DFT results

| Formula | Symmetry | Case | expt. | Theory | Cell volume per atom [A^3/atom] |
|---|---|---|---|---|---|
| CaGeO3 | R-3c, rhombohedral | - | CaGeO3 (Pnma): volume 10.32 Å³/atom (diffraction) | DFT-r2SCAN | 10.4 |
| Al4Ru | P-6m2, hexagonal | - | - | DFT-PBEsol | 15.3 |
| CaLa4Pt4 | I4/m | - | - | DFT-r2SCAN | 29.6 |
| AlZn2Pt | P63/mmc, hexagonal | - | - | DFT-PBEsol | 15.3 |
| PtRhV2H | P4/mmm, tetragonal | - | - | DFT-r2SCAN | 11.4 |
| Ga3Ir | Imm2, orthorhombic | - | - | DFT-r2SCAN | 16.1 |
| RhCa2C2 | P-3m1, trigonal | - | - | DFT-r2SCAN | 18.2 |
| Ga4GeAs2Se | I-42m, tetragonal | - | - | DFT-PBEsol | 23.1 |
| YAsF14B2 | P21/m, monoclinic | - | - | DFT-r2SCAN | 11.9 |
| C7H7Cl2CuNO | P-1, triclinic | - | volume 11.59 Å³/atom (297 K, diffraction) | r2SCAN+rVV10 | 10.9 |
| Li | Fm-3m, cubic | - | volume 21.35 Å³/atom (diffraction) | MACE-MPA-0 (machine-learned potential) | 20.0 |
| SrNiP2O8 | C2/m, monoclinic | - | - | r2SCAN+U | 11.9 |
| Cu2GeTe3 | Imm2, orthorhombic | at 2 GPa | - | PET-OMat-S (machine-learned potential) | 26.5 |
| Cu2HfSc3 | P4/mmm, tetragonal | - | - | DFT-r2SCAN | 19.0 |
| Hg6Cs2S7 | P42nm, tetragonal | - | volume 27.62 Å³/atom (215 K, diffraction) | BLYP | 31.9 |
| Ni4Nb4Si7 | I4/mmm, tetragonal | - | - | DFT-r2SCAN | 13.1 |
| Al2In3N5 | I-4m2, tetragonal | - | - | DFT-PBEsol | 13.2 |
| Ga2Ca3O6 | I4/mmm, tetragonal | - | - | r2SCAN+rVV10 | 12.1 |
| Be2AuGaSe4 | I-42m | - | - | MACE-MPA-0+D3(BJ) (machine-learned potential) | 20.3 |
| SnSrTeSe | Pmm2, orthorhombic | - | - | r2SCAN+rVV10 | 33.0 |
| IrMg4La | Pmma, orthorhombic | - | - | DFT-r2SCAN | 23.4 |
| AgRu4MoNbTi | P4mm, tetragonal | 2 + 2 superlattice | - | PET-MAD-S 1.6 (machine-learned potential) | 15.0 |
| Mg5In4Ga2 | Pbam | - | - | DFT-r2SCAN | 21.9 |
| Mo3Ti3Ge2Si | P-62m, hexagonal | - | - | DFT (LDA) | 14.9 |